Simulation summary

* PbSi3 (Fmm2): r2SCAN incompressibility 63 GPa
* GaCdPS (R3m, No. 160): r2SCAN position of the strongest Raman peak 340 cm-1, percentage share of the strongest Raman line in the spectrum's area 41, Raman scattering efficiency of the most intense mode 280 ×10⁻⁹ per cm per sr, spectrally integrated Raman efficiency (all bands) 680 ×10⁻⁹ per cm per sr, orientationally averaged clamped-ion permittivity 7.48
* alpha-Al2O3 (R-3c), Zn on Al's site next to Zr on Al's site: r2SCAN metastable (-/2-) level relative to the valence band maximum 7.12 eV
* AuKSe2 (P4/mbm, No. 127), -1% (100) biaxial strain: r2SCAN wavenumber of the lowest-lying optical phonon at the Brillouin zone centre (negative if imaginary) 21.26 cm-1, ⟨ε∞⟩ 7.096, zero-frequency electronic refractive index (directional average) 2.664
* I-4 Hg2GeSe4(001) on Fd-3m Si(100): r²SCAN+rVV10 with HSE06 band edges VBM of Hg2GeSe4 relative to Si -0.294 eV, CBM of Hg2GeSe4 relative to Si -0.290 eV
* rhombohedral FeLaO3, -1.2% (0001) biaxial strain: PBEsol density of states within about 0.2 eV of the Fermi energy 0.550 states/eV per atom, spin polarisation in the vicinity of the Fermi level -60.30 %, highest spin moment of any atom 2.388 μ_B [measured: unstrained FeLaO3 (orthorhombic perovskite, Pnma): ordered moment 4.6 μB (for Fe)]
* Ce2EuSi2S8 (Cc): r2SCAN Si 3p PDOS per atom integrated over occupied states 2.2, S 3p PDOS per atom integrated over occupied states 4.6, occupied S 3p band centre relative to the VBM -4.09 eV
* MoO3 (P6/mmm, No. 191): r2SCAN ab-plane effective electron mass 0.44 m_e, electron effective mass me* along the c direction 0.16 m_e
* Rb3KI4 (P2/c): r²SCAN+rVV10 energy above the hull (EAH) 1 meV per atom, cohesive energy of the solid 2.86 eV per atom, crystal density 3.53 g/cm^3, heat of formation with spin-orbit effects included -1.691 eV per atom
* GaCo10B3 (Fm-3m, No. 225), dilute Mo impurity: r2SCAN ΔH_sol(Mo) -0.53 eV, solution energy of Mo at the solubility limit 0.05 eV, volume change per Mo solute atom 0.5 Å^3
* Rb2FrAs (Fm-3m, No. 225): HSE06 calculated energy band gap 0.92 eV
* AgTe2F9 (P-1, No. 2): r2SCAN EFG tensor eigenvalue Vzz for Ag 2.44 ×10²¹ V/m², EFG asymmetry parameter η at the Ag site 0.76
* Rh3Sb2As2 (P2_1/c, No. 14): r2SCAN L* value 76, a* coordinate in CIELAB color space 2, b* 2, C*ab 3
* Ag2CuF4 (I4/mmm): r²SCAN+U first-neighbor distance r(Cu–F) 1.89 Å, first-neighbor distance r(Ag–F) 2.27 Å
* Rh2NiS4 (C2/m, No. 12): PBEsol+DMFT at 600 K with a fixed double counting proportion of states on the magnetic ions at the poorer edge of the DMFT band gap, defined as 0 if the gap is absent or set by a broad band 0.00 %
* CaK2IBr3 (Cm, No. 8), +1% uniaxial strain parallel to [010]: r2SCAN wavenumber of the lowest-lying optical phonon at the Brillouin zone centre (negative if imaginary) 41.79 cm-1, ⟨ε∞⟩ 2.882, zero-frequency electronic refractive index (directional average) 1.698